Simulation summary

SiZr2 (101) surface (space group I4/mcm), Zr-terminated, with Si beneath
functional: r²SCAN
work function: 3.25 eV

InV2 (110) surface (space group I4/mmm), 4.5 Å thick film
functional: r²SCAN
work function: 4.58 eV

NTaTi (100) surface (space group Pnma), terminated by a half-occupied layer of TiN, with Ta beneath
functional: r²SCAN
work function: 3.51 eV

alpha-Ta (211) surface, Ta-terminated, with Ta beneath
functional: r²SCAN
work function: 3.94 eV
measured: work function 4.45 eV ((211) face)

Tb5Te6 (101) surface (space group C2/m)
functional: r2SCAN+rVV10
work function: 3.39 eV

Rh4Co (space group R-3m), (10-11) surface, 4.6 Å film
functional: BEEF-vdW
work function: 5.15 eV

CoFe2Ni (11-20) surface (space group R3m), 3.7 Å thick film
functional: r2SCAN+rVV10
work function: 4.01 eV

Ir5Al6 (space group Immm), (001) surface, 12.7 Å film
functional: HSE
work function: 4.80 eV

AsNZr3 (001) surface (space group Cmcm), ZrAs-terminated, with Zr beneath
functional: r²SCAN
work function: 3.41 eV

Si3Y5 (11-22) surface (space group P63/mcm)
functional: r²SCAN
work function: 3.21 eV
measured: Si3Y5 (P63/mcm): work function 3.5 eV

Ir2In3 (space group P-3m1), (01-11) surface
functional: r²SCAN
work function: 4.39 eV

Ni3Sb (100) surface (space group I4/mmm), 7.3 Å thick film
functional: GGA-PBEsol
work function: 4.73 eV

Al3Co2Hf3Rh, (10-10)-oriented slab, ~12 Å thick, indexed on the ordered crystal's axes, outermost Hf replaced by Nb
functional: r²SCAN
work function: 4.26 eV

AgAl2Cu3 (11-20) surface (space group P3m1), 5.5 Å thick film
functional: HSE
remark: doubtful: the cells may differ in a second way, such as a distortion that only some of them made, so their differences needn't come from the stated change
work function: 4.17 eV

SrAl2As2 (space group P63/mmc), (11-20) surface, 6.0 Å film
functional: LDA
work function: 4.15 eV

MnO4Ru (100) surface (space group I41md), O-terminated, with MnRuO2 beneath
functional: r²SCAN
work function: 6.26 eV